DFT results

Calculations on rhombohedral Ta3Ti5 (R32) with DFT (r2SCAN) yield an average volume per atom of 18 Å³ per atom.
With r²SCAN+rVV10, we obtain for C12H10CoN6O6 (P21/c) an average volume per atom of 10 Å³ per atom.
With r²SCAN+rVV10, we obtain for monoclinic FrTlSb (C2/m) an average volume per atom of 43 Å³ per atom.
Calculations on triclinic Sr15ZnIn16O40 (P1) with r²SCANh yield an average volume per atom of 15 Å³ per atom.
Calculations on Au9InBi2 (P-1) with DFT (r2SCAN) yield an average volume per atom of 21 Å³ per atom.
Calculations on monoclinic Ti4V2Al3N3 (C2/c) with DFT (r2SCAN) yield an average volume per atom of 12 Å³ per atom.
Calculations on orthorhombic K4Nb2S11 (Pca21) with PBE0 yield an average volume per atom of 27 Å³ per atom. Measurements on it find a volume of 25.87 Å³/atom (293 K, diffraction).
Calculations on monoclinic PtCu6Zn2 (C2/m) with DFT (r2SCAN) yield an average volume per atom of 12 Å³ per atom.
Calculations on W2Si3C5 (Imm2) with MACE-MPA-0 (machine-learned potential) yield an average volume per atom of 12 Å³ per atom.
With DFT (r2SCAN), we obtain for Pt8Ga2Si (C2/m) an average volume per atom of 15 Å³ per atom.
Calculations on tetragonal PbNiBiF (P4/nmm) (-0.75% strain applied along the [001] axis) with PET-OMAD-S (machine-learned potential) yield an average volume per atom of 20 Å³ per atom.
Calculations on CoNi (Pmma) with DFT (r2SCAN) yield an average volume per atom of 11 Å³ per atom.
With DFT (r2SCAN), we obtain for chalcostibite copper antimony disulfide (Pnma) (-1.2% strain applied along the [010] axis) an average volume per atom of 21 Å³ per atom. As measured, unstrained CuSbS2 (Pnma) has a volume of 20.70 Å³/atom (diffraction).
With B3LYP, we obtain for β-Ag8SnSe6 (remark: it relaxed far from the starting structure) an average volume per atom of 26 Å³ per atom. In experiments on it, the volume is 22.80 Å³/atom (diffraction).
With LC-ωPBE, we obtain for triclinic TaNbAs2P2 (P-1) an average volume per atom of 16 Å³ per atom.
With hybrid DFT (HSE06), we obtain for TiPtAu7 (Imm2) an average volume per atom of 17 Å³ per atom.